Mn2RhS4 [Imma]; r²SCAN+rVV10; calculated energy band gap 0.0 eV
MgGeN2 [P3m1], +1.5% biaxial strain in the (0001) plane, other dimensions held; PBEsol+SOC (remark: doubtful: the gap is so narrow that the bands may be crossed or inverted); calculated energy band gap 0.0 eV; vs lab value: MgGeN2 (Pna21): band gap 4.28 eV (film, optical transmittance)
Cu2HgS2 [Amm2]; DFT-HSE06; calculated energy band gap 1.5 eV
BeGdSi [P63/mmc]; DFT-r2SCAN; calculated energy band gap 0.0 eV
MgAgAs-type AuScSn; DFT-HSE06; calculated energy band gap 0.3 eV
Cu3Au-type Pt3Sn, -1% (001) biaxial strain; DFT-PBE; calculated energy band gap 0.0 eV
silver arsenate [P-43n]; DFT-HSE06; calculated energy band gap 1.2 eV; vs lab value: optical gap 1.55 eV (from a Tauc plot for direct transitions, at an unstated temperature, by diffuse reflectance, on a powder)
Al2CrTe4 [I4/m]; DFT-r2SCAN; calculated energy band gap 1.6 eV
Ba3Dy4O9 [R32]; DFT-HSE06 (remark: 4f levels left out); calculated energy band gap 4.7 eV
defect chalcopyrite cadmium indium selenide [I-4]; PBE0; calculated energy band gap 2.5 eV; vs lab value: band gap 1.3 eV (β, indirect, absorption edge)
LiCAF [R3]; DD-r²SCANH; calculated energy band gap 13.9 eV; vs lab value: LiCaAlF6 (Li2ZrF6 type, P-31c): band gap 12.65 eV
TaNbC [P3m1]; DFT-PBE; calculated energy band gap 0.0 eV